First-principles data

| formula | symmetry | case | theory | remark | calculated bandgap [eV] | measured |
|---|---|---|---|---|---|---|
| Ba$_2$AsCl | No. 227 | - | hybrid DFT (HSE06) | - | 1.69 | - |
| RuPo$_2$ | No. 11 | - | hybrid DFT (HSE06) | - | 0.00 | - |
| CsNiCl3-type CsCdBr$_3$ | - | - | hybrid DFT (HSE06) | - | 4.17 | optical gap = 4.1 eV (experimental value quoted from earlier work) |
| AlB$_3$N$_4$ | No. 44 | - | HSE06@PBE | - | 3.92 | - |
| Li$_3$AuO$_3$ | No. 12 | - | DD-r2SCANH with spin-orbit coupling | - | 4.82 | - |
| B1 SrO | - | +2.25% biaxial strain in (001), no Poisson relaxation | HSE06@PBE | - | 4.93 | unstrained SrO (Fm-3m): band gap = 5.8 eV |
| SiGe$_7$ | No. 215 | -1.5% biaxial strain in (001), no Poisson relaxation | DFT (PBEsol) | doubtful: the gap is so narrow that the bands may be crossed or inverted | 0.08 | - |
| Ta$_2$RuAl | No. 139 | fixed Ta$_2$RuCu cell | DFT (PBEsol) | - | 0.00 | - |